## InSiTe3 [P-31m]
r2SCAN results
calculated Kane energy at the minimum direct band gap: 0.09 eV

## rhombohedral LaZnAsO [No. 166]
r2SCAN results
ρ: 6.29 g cm⁻³
ΔE vs. competing phases: 27 meV/atom
cohesion energy: 4.84 eV atom⁻¹

## NaCl-type strontium sulphide
DD-r²SCANH with spin-orbit coupling results
calculated bandgap energy: 4.28 eV
experiment: band gap = 4.1 eV

## rhombohedral Ba<sub>2</sub>CuO<sub>2</sub>Cl [No. 166]
PBEsol results
elastic stiffness c33: 66.01 GPa
elastic stiffness c44: 14.05 GPa
Poisson's ratio (Voigt–Reuss–Hill average): 0.356
v<sub>L</sub> (polycrystal): 3.851 km s⁻¹
speed of sound (shear waves, polycrystal): 1.819 km s⁻¹
θ<sub>D</sub> from the mean sound velocity: 210.6 K

## rhombohedral calcium iridium oxide Ca<sub>3</sub>IrO<sub>6</sub> [No. 167]
r2SCAN results
maximum local magnetic moment: 1.13 μ_B
saturation magnetization: 0.00 T
lowest energy among non-FM spin configurations, referenced to FM: -51 meV per magnetic atom

## alpha-zirconium, neutral vacancy (V<sub>Zr</sub>), 36-atom cell
PBE results
electronic DOS in a window of about ±0.4 eV centered on the Fermi energy: 1.085 states/eV per atom

## MAX-phase Cr<sub>2</sub>GaN
r²SCAN+rVV10 results
enthalpy of formation: -0.50 eV atom⁻¹

## cubic IrHg<sub>4</sub> intermetallic [No. 229]
r²SCAN with the coupling to phonons results
r2SCAN Sommerfeld coefficient: 6.95 mJ/(mol K²)

## monoclinic osmium palladium platinum phosphide OsPd<sub>6</sub>Pt<sub>9</sub>P<sub>2</sub> [No. 12]
r2SCAN results
enthalpy of formation: -0.17 eV atom⁻¹

## cubic beryllium molybdate [No. 216]
r2SCAN results
remark: doubtful
hole eff. mass (directional harmonic avg.): 2.419 m_e

## Cu2Ga2Te3S [Pc]
HSE06 results
calculated smallest valence-to-conduction band separation at the same k-point: 1.61 eV

## monoclinic TiAs<sub>2</sub>SeS<sub>4</sub> [No. 5]
vdW-DF-cx results
ρ: 3.87 g cm⁻³
ΔE vs. competing phases: 58 meV/atom

## monoclinic silver cadmium indium selenide Ag<sub>2</sub>Cd<sub>5</sub>In<sub>4</sub>Se<sub>12</sub> [No. 4]
r²SCAN+rVV10 results
ρ: 5.57 g cm⁻³
ΔE vs. competing phases: 7 meV/atom
cohesion energy: 3.07 eV atom⁻¹

## LaCoSiH [P4/nmm]
r²SCAN+rVV10 results
magnetization M: 0.00 μB/atom

## orthorhombic scandium oxyiodide [No. 59]
r2SCAN results
ρ: 4.36 g cm⁻³
cohesion energy: 5.49 eV atom⁻¹

## double perovskite LiLa<sub>2</sub>NbO<sub>6</sub>
r2SCAN results
volume per atom: 12.9 Å³ per atom

## trigonal magnesium beryllium phosphide MgBe<sub>2</sub>P<sub>2</sub> [No. 164]
HSEsol results
calculated direct gap E<sub>g</sub>,dir: 3.473 eV

## Sn2C [Imma]
PBEsol results
electronic DOS in a window of about ±0.2 eV centered on the Fermi energy: 0.402 states/eV per atom

## tetragonal Lu<sub>2</sub>NiPd intermetallic [No. 123]
r2SCAN results
ρ: 11.39 g cm⁻³
ΔE vs. competing phases: 27 meV/atom
cohesion energy: 5.03 eV atom⁻¹
DOS at the Fermi level: 0.54 per eV per atom

## orthorhombic silver(I) selenide [No. 57]
r2SCAN results
ρ: 7.17 g cm⁻³
ΔE vs. competing phases: -62 meV/atom
cohesion energy: 2.89 eV atom⁻¹
experiment: Ag2Se (P212121): cohesive energy = 2.91 eV per atom (heats of formation); Ag2Se (α, orthorhombic, P212121): density = 8.25 g/cm³ (pycnometric)

## tetragonal zinc aluminum selenide [No. 82]
r2SCAN results
enthalpy of formation: -0.99 eV atom⁻¹

## cubic NaSrAu<sub>2</sub> intermetallic [No. 225], wavelength: 633, thickness: 10
PBEsol results
minimum plasma energy over polarizations: 4.91 eV
E<sub>p</sub>,mid/E<sub>p</sub>,max of the three principal plasma energies: 1
energy width ΔE of the transparent range above the lowest plasmon resonance: 0.00 eV
reflectivity R(λ = 633 nm): 30 %
plasmonic quality factor −ε<sub>1</sub>/ε<sub>2</sub> at 633 nm: 0.00
color coordinate L*: 72

## hexagonal LaRu<sub>2</sub> intermetallic [No. 191]
r2SCAN results
ρλ figure of merit for basal-plane transport: 10.39 10⁻¹⁶ Ω m²
ρ<sub>0λ</sub> along c: 25.15 10⁻¹⁶ Ω m²

## tetragonal La<sub>3</sub>Po<sub>4</sub> [No. 141]
r2SCAN results
ρ: 7.46 g cm⁻³
ΔE vs. competing phases: 98 meV/atom
cohesion energy: 4.38 eV atom⁻¹
DOS at the Fermi level: 0.69 per eV per atom

## TbTc2Si2 [I4/mmm], (116) surface
r2SCAN results
electron work function: 4.15 eV

## zeta′-Au<sub>5</sub>Sn, +0.8% uniaxial strain along [0001]
PW91 results
electronic DOS in a window of about ±0.2 eV centered on the Fermi energy: 0.241 states/eV per atom

## monoclinic rubidium manganese palladium bromide RbMnPdBr<sub>5</sub> [No. 11]
r²SCAN+U+rVV10 results
enthalpy of formation: -1.10 eV atom⁻¹

## tetragonal cesium hexachlorobismuthate(III) [No. 87]
r²SCAN+rVV10 results
enthalpy of formation: -1.93 eV atom⁻¹

## cubic strontium fluoride
PBEsol results
wavenumber of the lowest-lying optical phonon at the Brillouin zone centre (negative if imaginary): 216.6 cm-1
average lattice thermal conductivity at 300 K: 8.751 W/mK
directionally averaged lattice thermal conductivity at 300 K without isotope scattering: 8.764 W/mK
experiment: thermal conductivity = 8.3 W/(m K) (cubic, single crystal, 300 K)

## tetragonal barium lanthanum manganese sulfide BaLa<sub>2</sub>MnS<sub>5</sub> [No. 140]
PBE results
enthalpy of formation: -1.87 eV atom⁻¹

## orthorhombic tin(II) sulfide [No. 31]
r²SCAN+rVV10 results
magnetization M: 0.00 μB/atom

## trigonal TiSeS [No. 156]
rev-vdW-DF2 results
interlayer sliding barrier: 0.90 meV/Å²
interlayer slip barrier (harder-to-shear interface if there are two): 1.35 meV/Å²